Computed values

| compound | space group | functional | result | expt. |
|---|---|---|---|---|
| Hg₉As₄O₁₆ | No. 161 | HSE | calculated direct gap E_g^dir 3.09 eV; calculated E_g (with SOC) 3.07 eV; calculated SOC-corrected minimum direct gap 3.08 eV | - |
| (PH₄)Cl·3HF | No. 1 | HSE | calculated direct gap E_g^dir 7.35 eV | - |
| trigonal Te | P3121 | GW (G₀W₀@r2SCAN) | calculated direct gap E_g^dir 0.54 eV; quasiparticle renormalization factor Z at the VBM 0.74; Z_CBM 0.74 | band gap = 0.33 eV (single crystal, 10 K, absorption edge fitted with exciton theory) |
| NpPbBr₆ | No. 148 | HSE | calculated direct gap E_g^dir 2.71 eV | - |
| SeI₃ | No. 12 | r2SCAN+rVV10 | calculated direct gap E_g^dir 1.65 eV; calculated E_g (with SOC) 1.23 eV | - |
| GdRbSe₂ | No. 166 | HSE | calculated direct gap E_g^dir 2.81 eV | - |
| VNa₃Se₄ | No. 215 | r2SCAN+rVV10 | calculated direct gap E_g^dir 1.97 eV | - |
| ScNaK₂Cl₆ | No. 14 | HSE | calculated direct gap E_g^dir 5.78 eV; calculated E_g (with SOC) 5.76 eV | - |
| Ti₂FrBr₇ | No. 11 | HSE | calculated direct gap E_g^dir 2.74 eV; calculated E_g (with SOC) 2.70 eV | - |
| BaNa₄P₂ | No. 166 | HSE | calculated direct gap E_g^dir 1.62 eV; calculated E_g (with SOC) 1.60 eV | - |
| Bi2Fe2Al2O9 | Pbam | HSE | calculated direct gap E_g^dir 3.78 eV; calculated E_g (with SOC) 3.66 eV | - |
| Ba₂OTe | No. 129 | HSE | calculated direct gap E_g^dir 2.65 eV | optical gap = 3.0 eV (approximate value) |
| AgCu2F6 | C2/m | HSE | calculated direct gap E_g^dir 0.58 eV | - |
| BiCa₂Cs₂Sb | No. 129 | HSE | calculated direct gap E_g^dir 1.99 eV; calculated E_g (with SOC) 1.55 eV | - |
| InRe4C14O14I3 | C2/c | HSE | calculated direct gap E_g^dir 2.60 eV; calculated E_g (with SOC) 2.48 eV | - |
| VSrO₃ | No. 140 | HSE | calculated direct gap E_g^dir 1.47 eV | - |
| NpK₂Br₂Cl₄ | No. 139 | r2SCAN+U | calculated direct gap E_g^dir 2.46 eV; calculated E_g (with SOC) 2.25 eV | - |
| NbF₅ | No. 12 | vdW-DF-cx | calculated direct gap E_g^dir 5.00 eV | - |
| Bi₇Ge₆SbO₂₄ | No. 146 | HSE | calculated direct gap E_g^dir 4.78 eV; calculated E_g (with SOC) 4.29 eV; mass per unit volume 6.69 g/cm^3; decomposition energy (negative if stable) 1 meV per atom | - |
| Rb2GeTeO6 | R3 | r²SCAN | calculated direct gap E_g^dir 3.68 eV; calculated E_g (with SOC) 3.50 eV | - |
| α-GeSe | No. 62 | HSE | calculated direct gap E_g^dir 1.38 eV | smallest direct gap = 1.15 eV (single crystal, room-temperature absorption) |
| Hf2Os4SnGe | R-3m | HSE | calculated direct gap E_g^dir 0.45 eV; calculated E_g (with SOC) 0.34 eV | - |
| Cs2CuVTe4 | Pca21 | HSE | calculated direct gap E_g^dir 1.51 eV; calculated E_g (with SOC) 1.43 eV | - |
| CuBiRbCl₆ | No. 5 | HSE | calculated direct gap E_g^dir 2.54 eV; calculated E_g (with SOC) 2.44 eV | - |